compound; symmetry; system; method; result; experimental value
strontium platinum hydride SrPtH3; I4/mcm; -; a learned potential, harmonic, on a structure that the potential relaxed and DFT didn't; "lowest Γ-point optical phonon frequency from a machine-learned potential (negative if imaginary) -365 cm⁻¹; ML-potential frequency of the top Gamma-point phonon excluding the LO shift 1522 cm⁻¹; MLIP-predicted frequency of the softest cell-doubling mode (negative for an unstable mode) -113 cm⁻¹; largest imaginary phonon frequency from a machine-learning potential (given as negative, 0 if none) -365 cm⁻¹; highest phonon frequency from a machine-learned interatomic potential 1553 cm⁻¹"; -
barium cobalt sulfide BaCo4S4; I4/m; double counting: fixed, kelvin: 600; PBEsol+DMFT at 600 K with a fixed double counting, paramagnetic; "Eg (DMFT, paramagnetic) 0.0 eV; DMFT mass renormalization 1.8; Sommerfeld coefficient γ per formula unit from DMFT 49.5 mJ/(mol K²); largest long-lived local moment along one axis in paramagnetic DMFT 0.5 μB; largest instantaneous local magnetic moment along one axis from DMFT 1.57 μB"; -
magnesium gallium iodide MgGa2I4; C2/m; -; r²SCAN; high-frequency relative permittivity 5.89; -
cubic gallium arsenide; -; -; LDA; calculated VBM–CBM gap 0.47 eV; band gap = 1.43 eV (bulk)
Ta2WIr; P4/mmm; -; PBE; density of electronic states g(E) within roughly 0.2 eV on either side of the Fermi level 0.641 states/eV per atom; -
titanium nickel silicide TiNi2Si2; I4/mmm; -; r2SCAN+rVV10; dissimilarity of the filled nickel d states to those of palladium 0.34 eV; -
TlNi3GeS2; R-3m; -; r2SCAN+rVV10; "mass density 7.98 g/cc; decomposition energy ΔEd (compound minus competing phases) 112 meV/atom; cohesive energy (E_coh) 4.20 eV atom⁻¹; density of states at the Fermi level 0.59 per eV per atom"; -
iridium platinum boride Ir6PtB3; R3m; -; r²SCAN; "mass density 18.83 g/cc; cohesive energy (E_coh) 6.83 eV atom⁻¹; density of states at the Fermi level 0.72 per eV per atom"; -
MoTcN10Cl5; Pm; -; r²SCAN; "maximum local magnetic moment 0.74 μB; μ0M 0.07 T; Fermi-level spin polarization magnitude 97 %"; -
hexagonal graphite (carbon); -; under 8 GPa pressure; optB88-vdW; cell volume per atom 7.8 Å³/atom; C (P63/mmc) at ambient pressure: volume = 8.82 Å³/atom (diffraction)
Pd2Sn; I4/mmm; no spin; r²SCAN; calculated VBM–CBM gap 0.00 eV; Pd2Sn (C37, Pnma): band gap = 0 eV (a metal, no gap)
Sr2CuO3; Immm; -; PBE; "maximum local magnetic moment 0.22 μB; μ0M 0.00 T"; ordered moment = 0.06 μB (orthorhombic chain cuprate, single crystal, for Cu, muon spin rotation and neutron diffraction)